Crystal  Space group  System  Theory  Remark  Result  lab value
GaIn₅P₅Sb  Pmm2, No. 25  phosphorus-site selenium (SeP) (site 3 of 5), 1 of 20 replaced  hybrid DFT (HSE06)  -  calculated widest band gap in the vicinity of the Fermi level 0.493 eV; calculated energy separation between the highest filled and lowest empty states 0.000 eV  -
BiLuO₆Sr₂  R3̄, No. 148  bismuth-site tin (SnBi), 1 of 4 replaced  DD-RSH-CAM  doubtful: the moment doesn't fit the electron count, so bands are partly filled on this k-mesh  calculated widest band gap in the vicinity of the Fermi level 3.438 eV; calculated energy separation between the highest filled and lowest empty states 0.000 eV; total magnetic moment per cell 0.500 Bohr magnetons; largest single-site spin moment (m_max) 0.110 Bohr magnetons  -
GeI2  R-3m  Te substituting for I (site 2 of 3), 16.7% Te  DD-r²SCANH  doubtful: the moment doesn't fit the electron count, so bands are partly filled on this k-mesh  calculated widest band gap in the vicinity of the Fermi level 1.244 eV; calculated energy separation between the highest filled and lowest empty states 0.000 eV; total magnetic moment per cell 0.625 Bohr magnetons; largest single-site spin moment (m_max) 0.235 Bohr magnetons  undoped GeI2 (P-3m1): band gap 2.59 eV (optical measurement)
S₂Se₆Sn₃Ti  -  sulfur-site tellurium (TeS) (next to 2 Sn and 1 Ti) in a sheet, 25% Te doping  hybrid DFT (HSE06)  -  calculated widest band gap in the vicinity of the Fermi level 0.679 eV; calculated energy separation between the highest filled and lowest empty states 0.679 eV  -
2H-MoSe₂  -  -  DFT-LDA  -  calculated widest band gap in the vicinity of the Fermi level 0.697 eV; calculated energy separation between the highest filled and lowest empty states 0.697 eV  band gap 1.1 eV (2H, indirect)
wolframite-type GaO₄Ta  -  gallium-site platinum (PtGa), 12.5% Pt doping  AK13  doubtful  calculated widest band gap in the vicinity of the Fermi level 1.649 eV  undoped GaO4Ta (P2/c): band gap 4.61 eV (powder, diffuse reflectance)
AuBr₆K  P1̄, No. 2  -  GW (G0W0 from PBE)  -  calculated widest band gap in the vicinity of the Fermi level 2.871 eV; calculated energy separation between the highest filled and lowest empty states 2.871 eV  -
Cd₆SSe₅  P31m, No. 157  neutral interstitial oxygen (Oᵢ), 36-atom host supercell  hybrid DFT (HSE06)  -  calculated widest band gap in the vicinity of the Fermi level 1.594 eV; calculated energy separation between the highest filled and lowest empty states 1.594 eV  -
Ca2SnO4  Pbam  Sc substituting for Sn, 1 in 4  DFT (r2SCAN)  -  calculated widest band gap in the vicinity of the Fermi level 3.430 eV; calculated energy separation between the highest filled and lowest empty states 0.021 eV  undoped Ca2SnO4 (Pbam): band gap 5.05 eV
chalcopyrite CuInTe₂  -  copper-site silver (AgCu), 1 of 8 replaced  evGW0@r²SCAN  -  calculated widest band gap in the vicinity of the Fermi level 0.562 eV; calculated energy separation between the highest filled and lowest empty states 0.562 eV  undoped CuInTe2 (I-42d): band gap 1.06 eV
SeSr₃Te₂  P3̄m1, No. 164  neutral selenium vacancy (VSe), 24-atom host supercell  hybrid DFT (HSE06)  -  calculated widest band gap in the vicinity of the Fermi level 1.485 eV; calculated energy separation between the highest filled and lowest empty states 0.701 eV  -
Na₂O₆TeZr  R3̄, No. 148  zirconium-site tantalum (TaZr), 1 of 4 replaced  hybrid DFT (HSE06)  -  calculated widest band gap in the vicinity of the Fermi level 3.785 eV; calculated energy separation between the highest filled and lowest empty states 0.000 eV  -
LiSe₂TlZn  C2/m, No. 12  neutral zinc-on-thallium antisite (ZnTl), 30-atom host supercell  DFT-LDA  -  calculated widest band gap in the vicinity of the Fermi level 0.793 eV; calculated energy separation between the highest filled and lowest empty states 0.000 eV  -
Cl₄K₂RbTl  P2/m, No. 10  -  SCAN0  -  calculated widest band gap in the vicinity of the Fermi level 6.076 eV; calculated energy separation between the highest filled and lowest empty states 6.076 eV  -
HHf₃O₈Sr₃  I4, No. 79  far configuration  hybrid DFT (HSE06)  doubtful: a hybrid seldom loses a moment, so this one has probably kept a false state from its start  calculated widest band gap in the vicinity of the Fermi level 4.851 eV; calculated energy separation between the highest filled and lowest empty states 0.000 eV; total magnetic moment per cell 0.000 Bohr magnetons; largest single-site spin moment (m_max) 0.000 Bohr magnetons  -
Ba₂O₉SrTi₃  Cmm2, No. 35  neutral oxygen vacancy (VO) (site 4 of 4), 30-atom host supercell  PBEsol+U  -  calculated widest band gap in the vicinity of the Fermi level 1.844 eV; calculated energy separation between the highest filled and lowest empty states 0.000 eV  -
Mg3CdZn4S8  P3m1  Li substituting for Mg (site 1 of 3), 1 in 9  DFT (PBEsol)  -  calculated widest band gap in the vicinity of the Fermi level 1.950 eV; calculated energy separation between the highest filled and lowest empty states 0.000 eV  -
ordered In₀.₇₅Al₀.₂₅As  P4̄m2, No. 115  -  hybrid DFT (HSE06)  -  calculated widest band gap in the vicinity of the Fermi level 0.878 eV; calculated energy separation between the highest filled and lowest empty states 0.878 eV  -
InGeI3  Cmcm  Tl substituting for In, 1 in 6  hybrid DFT (HSE06)  -  calculated widest band gap in the vicinity of the Fermi level 2.320 eV; calculated energy separation between the highest filled and lowest empty states 2.320 eV  -
Cd₂Mg₃O₇Zn₂  Cm, No. 8  -  r²SCAN+D3(BJ)  -  calculated widest band gap in the vicinity of the Fermi level 1.254 eV; calculated energy separation between the highest filled and lowest empty states 1.254 eV  -
ordered Rb₀.₈K₀.₂F  I4/m, No. 87  rubidium-site strontium (SrRb), 1 of 12 replaced  hybrid DFT (HSE06)  -  calculated widest band gap in the vicinity of the Fermi level 7.226 eV; calculated energy separation between the highest filled and lowest empty states 0.000 eV  -
MgPb₄S₄Se  C2/m, No. 12  -  hybrid DFT (HSE06)  -  calculated widest band gap in the vicinity of the Fermi level 1.103 eV; calculated energy separation between the highest filled and lowest empty states 1.103 eV  -
MoSSe₇W₃  Cm, No. 8  neutral molybdenum-on-tungsten antisite (MoW) (next to 6 Se), 24-atom host supercell  DFT-LDA  -  calculated widest band gap in the vicinity of the Fermi level 0.862 eV; calculated energy separation between the highest filled and lowest empty states 0.862 eV  -
NbSe₈Zn₇  P4̄m2, No. 115  far configuration  HSEsol  doubtful: the moment doesn't fit the electron count, so bands are partly filled on this k-mesh  calculated widest band gap in the vicinity of the Fermi level 1.157 eV; calculated energy separation between the highest filled and lowest empty states 0.000 eV; total magnetic moment per cell 2.25 Bohr magnetons; largest single-site spin moment (m_max) 0.822 Bohr magnetons  -